Simulation summary

Crystal, Space group, Case, Functional, Remark, Result, observed
Hf1 S6 Ti1 Zr1, "P312, no. 149", -, r²SCAN+D3(BJ), -, lowest optical phonon frequency at Γ (imaginary shown as negative) 60.33 cm-1, -
Hg1 Te2 Zr1, "R-3m, no. 166", -, PET-OMAD-S (machine-learned potential), -, lowest optical phonon frequency at Γ (imaginary shown as negative) 34.55 cm-1, -
Hf1 Zn3, "P4/mmm, no. 123", -, PBEsol, -, lowest optical phonon frequency at Γ (imaginary shown as negative) 105.2 cm-1, -
InAlBAs3, Pmn21, -, PET-OMAD-S (machine-learned potential), -, lowest optical phonon frequency at Γ (imaginary shown as negative) 47.08 cm-1; average lattice thermal conductivity at 300 K 14.26 W m⁻¹ K⁻¹; isotropic average of the lattice thermal conductivity tensor at 300 K in the absence of isotopic disorder 14.34 W m⁻¹ K⁻¹, -
kotulskite (PdTe), P63/mmc, -2.4% biaxial strain in the (10-10) plane, r2SCAN, -, lowest optical phonon frequency at Γ (imaginary shown as negative) 53.19 cm-1; electron-phonon coupling constant λ 0.608; electron mean free path (EMFP) at 300 K 5.402 nm, "unstrained PdTe (P63/mmc): electron–phonon coupling constant = 0.7 (polycrystal, by McMillan's formula, McMillan formula from Tc and a Debye temperature of 200 K)"
ZrTi2TaN4, R3m, -, PET-OMAD-S (machine-learned potential), -, lowest optical phonon frequency at Γ (imaginary shown as negative) 109.5 cm-1, -
Ni1 Pd1 Sn4, "R-3m, no. 166", -, HSE06, -, lowest optical phonon frequency at Γ (imaginary shown as negative) 62.90 cm-1, -
Ag2 In1 Ta1, "F-43m, no. 216", -, PET-OMAD-S (machine-learned potential), -, lowest optical phonon frequency at Γ (imaginary shown as negative) 102.9 cm-1, -
Sc2CH2, P-3m1, -, PBEsol, -, lowest optical phonon frequency at Γ (imaginary shown as negative) 220.8 cm-1, -
Ga1 Hf1 In1 Zr1, "P4mm, no. 99", -, SevenNet-l3i5 (machine-learned potential), doubtful: it relaxed to a cell whose proportions differ from the given one's by over 8%, lowest optical phonon frequency at Γ (imaginary shown as negative) 79.38 cm-1, -
Au2 Ni1 Zn3, "P4/mmm, no. 123", -, PBEsol, -, lowest optical phonon frequency at Γ (imaginary shown as negative) 55.13 cm-1; ρph(300 K) in the ab plane 8.260 μΩ·cm; c-axis ρe-ph at 300 K 9.209 μΩ·cm; electron-phonon coupling constant λ 0.415; electron mean free path (EMFP) at 300 K 11.30 nm, -
B1 Pd2, "Pnnm, no. 58", -2.4% biaxial strain in the (100) plane, HSE06, -, lowest optical phonon frequency at Γ (imaginary shown as negative) 86.90 cm-1, -
In2 S1, "Cmcm, no. 63", -, HSE12s, -, lowest optical phonon frequency at Γ (imaginary shown as negative) -43.14 cm-1, -
K3 Li1 O2, "Ibam, no. 72", -, SevenNet-l3i5 (machine-learned potential), -, lowest optical phonon frequency at Γ (imaginary shown as negative) 10.47 cm-1, -
Fr1 Se2 Y1, "R-3m, no. 166", -, PBEsol, -, lowest optical phonon frequency at Γ (imaginary shown as negative) 48.68 cm-1, -
At2 F1 La1, "R3m, no. 160", -, PET-MAD-S 1.6+D3(BJ) (machine-learned potential), -, lowest optical phonon frequency at Γ (imaginary shown as negative) 46.09 cm-1, -
Cl1 O3 Sc1 Sr2, "P4/nmm, no. 129", -, r2SCAN, -, lowest optical phonon frequency at Γ (imaginary shown as negative) 54.81 cm-1; direction-averaged optical dielectric constant 3.568; orientationally averaged refractive index in the long-wavelength limit 1.889; birefringence Δn (ne − no) -0.010, -
NaLi4NBr2, R-3m, -, HSE06, -, lowest optical phonon frequency at Γ (imaginary shown as negative) 68.12 cm-1, -
Ag1 Pd1 Zn3, "C2/c, no. 15", -, PET-OMat-S (machine-learned potential), -, lowest optical phonon frequency at Γ (imaginary shown as negative) 26.71 cm-1, -
brookite TiO2, Pbca, +6.75% shear strain between [100] and [001], PBEsol, -, lowest optical phonon frequency at Γ (imaginary shown as negative) 102.3 cm-1, -
Al1 Ga2 N5 Sc2, "R3m, no. 160", -, PET-OMat-S (machine-learned potential), -, lowest optical phonon frequency at Γ (imaginary shown as negative) 59.38 cm-1, -
Mn8Ge, I4/mmm, -, PET-OMat-S (machine-learned potential), -, lowest optical phonon frequency at Γ (imaginary shown as negative) -65.67 cm-1, -
As1 Ca2 P1 S6, "R3, no. 146", -1% biaxial strain in the (0001) plane, HSE06+D3, -, lowest optical phonon frequency at Γ (imaginary shown as negative) 41.64 cm-1, -
wurtzite InN, -, +1.5% shear strain between [1-100] and [0001], PET-OMAD-S (machine-learned potential), -, lowest optical phonon frequency at Γ (imaginary shown as negative) 79.31 cm-1, -
Al3 As4 In3 Sb2, "P3m1, no. 156", -, HSE06, -, lowest optical phonon frequency at Γ (imaginary shown as negative) 31.39 cm-1, -
Tl2LiYI6, Fm-3m, -, LDA, -, lowest optical phonon frequency at Γ (imaginary shown as negative) -45.77 cm-1; direction-averaged optical dielectric constant 5.585; orientationally averaged refractive index in the long-wavelength limit 2.363; birefringence Δn (ne − no) 0.000, -
Ga2 O3, "P6_3/mmc, no. 194", -, PBEsol, -, lowest optical phonon frequency at Γ (imaginary shown as negative) 91.43 cm-1; average lattice thermal conductivity at 300 K 6.332 W m⁻¹ K⁻¹; in-plane (⊥ c) lattice thermal conductivity at 300 K 6.181 W m⁻¹ K⁻¹; c-axis lattice thermal conductivity at 300 K 6.636 W m⁻¹ K⁻¹; isotropic average of the lattice thermal conductivity tensor at 300 K in the absence of isotopic disorder 6.361 W m⁻¹ K⁻¹, "Ga2 O3 (β, C2/m): thermal conductivity = 21 W/(m K)"
RbNbS2, P-6m2, -, PBEsol, -, lowest optical phonon frequency at Γ (imaginary shown as negative) 86.36 cm-1, -
Pb1 S2 Sn1, "R3m, no. 160", -, SevenNet-0 (machine-learned potential), -, lowest optical phonon frequency at Γ (imaginary shown as negative) 33.12 cm-1, -
Al4 As4 Ga1 In1 P2, "Cm, no. 8", "+3% biaxial strain in the (100) plane, other dimensions held", r2SCAN, -, lowest optical phonon frequency at Γ (imaginary shown as negative) 74.01 cm-1; direction-averaged optical dielectric constant 9.144; orientationally averaged refractive index in the long-wavelength limit 3.024, -
WO3, Pbcn, at 9 GPa, SevenNet-0 (machine-learned potential), -, lowest optical phonon frequency at Γ (imaginary shown as negative) -98.66 cm-1, -
Cu1 H3 Sr1, "Cmc2_1, no. 36", at 2.5 GPa, PBEsol, -, lowest optical phonon frequency at Γ (imaginary shown as negative) 107.3 cm-1, -